Computed values

When KCuO2 (Cmcm) is measured, the volume is 17.33 Å³/atom (diffraction). At the r²SCAN+U level, potassium cuprate(III) in Fd-3m, No. 227 shows an atomic volume of 12 Å³ per atom.

According to DFT-HSE06, Al3LaO6 in C2/c, No. 15 has an atomic volume of 13 Å³ per atom.

At the DFT (LDA) level, CsLiHgSe2 in I-4m2 shows an atomic volume of 26 Å³ per atom.

At the HISS level, GaCoGe in F-43m, No. 216 shows an atomic volume of 14 Å³ per atom.

Measurements on K2S2O8 (P-1) find a volume of 14.60 Å³/atom (diffraction). At the DFT-r2SCAN level, potassium persulfate in P-1, No. 2 shows an atomic volume of 15 Å³ per atom.

At the DFT-PBEsol level, VGaMn3Se8 in R3m, No. 160 (ε_biax = +1% in the (0001) plane) (remark: doubtful) shows an atomic volume of 19 Å³ per atom.

At the DFT-r2SCAN level, LuFCl2 in C2/c, No. 15 (4 GPa) shows an atomic volume of 18 Å³ per atom.

According to r²SCAN+U+rVV10, TlCaTiCl6 in C2/c has an atomic volume of 29 Å³ per atom.

At the r²SCAN+U level, In2NiPbO6 in R3, No. 146 shows an atomic volume of 12 Å³ per atom.

According to r²SCAN+rVV10, UY2K2Se6 in C2/m, No. 12 has an atomic volume of 31 Å³ per atom.

According to GFN1-xTB (tight binding), Si2GeSn in Fmm2 (+1% uniaxial strain along [001]) has an atomic volume of 26 Å³ per atom.

At the rMS-RPBEl level, Bi2PbAgTe4 in P2/m, No. 10 (2 GPa) shows an atomic volume of 30 Å³ per atom.

As measured, AgInSe2 (I-42d) has a volume of 27.27 Å³/atom (diffraction). According to PET-MAD-S 1.6+D3(BJ) (machine-learned potential), chalcopyrite silver indium selenide in I-42d, No. 122 has an atomic volume of 27 Å³ per atom.

At the DFT-r2SCAN level, kesterite-type ZnAg2GeS4 shows an atomic volume of 21 Å³ per atom.

According to DFT-r2SCAN, Sc4Y2S9 in P-3c1, No. 165 has an atomic volume of 23 Å³ per atom.

According to DFT-r2SCAN, In4ZnSr5 in P4/mmm, No. 123 has an atomic volume of 33 Å³ per atom.

According to DFT-r2SCAN, Y10PN in P2/m, No. 10 has an atomic volume of 29 Å³ per atom.

According to DFT-r2SCAN, AgZnF5 in P-1 has an atomic volume of 15 Å³ per atom.

According to DFT-r2SCAN, Zn2SrSi2 in P2_1/m, No. 11 has an atomic volume of 19 Å³ per atom.

According to HISS, GaRuMg in Pmmm, No. 47 (ε_biax = +1.6% in the (100) plane) has an atomic volume of 18 Å³ per atom.

At the r²SCAN+U level, Mn11Cu7O24 in P1, No. 1 shows an atomic volume of 10 Å³ per atom.

According to DFT-r2SCAN, GeVO2 in R-3m, No. 166 has an atomic volume of 12 Å³ per atom.

At the r²SCAN+rVV10 level, AlLiCsF5 in Imma, No. 74 shows an atomic volume of 14 Å³ per atom.

At the DFT-r2SCAN level, Sr3Cu4Sb4 in Immm shows an atomic volume of 23 Å³ per atom.

According to SevenNet-l3i5 (machine-learned potential), Ge6TeSe3S2 in P1, No. 1 has an atomic volume of 24 Å³ per atom.

Experiment gives C6H10N4O4 (P-1) a volume of 9.37 Å³/atom (293 K, diffraction). According to r²SCAN+rVV10, C6H10N4O4 in P-1, No. 2 has an atomic volume of 9 Å³ per atom.

At the DFT-HSE06 level, Zn2Ge2AsP3 in C2, No. 5 shows an atomic volume of 21 Å³ per atom.

According to DFT (LDA), NbNa3Se4 in I-43m, No. 217 has an atomic volume of 23 Å³ per atom.

At the r²SCAN+U level, CuMg2O3 in Immm shows an atomic volume of 9 Å³ per atom.

According to DFT-r2SCAN, Hf2CN in R-3m has an atomic volume of 12 Å³ per atom.

According to DFT-PBEsol, NaHgPbSb in F-43m has an atomic volume of 27 Å³ per atom.

According to r²SCAN+U, Mg4VO5 in R-3m has an atomic volume of 9 Å³ per atom.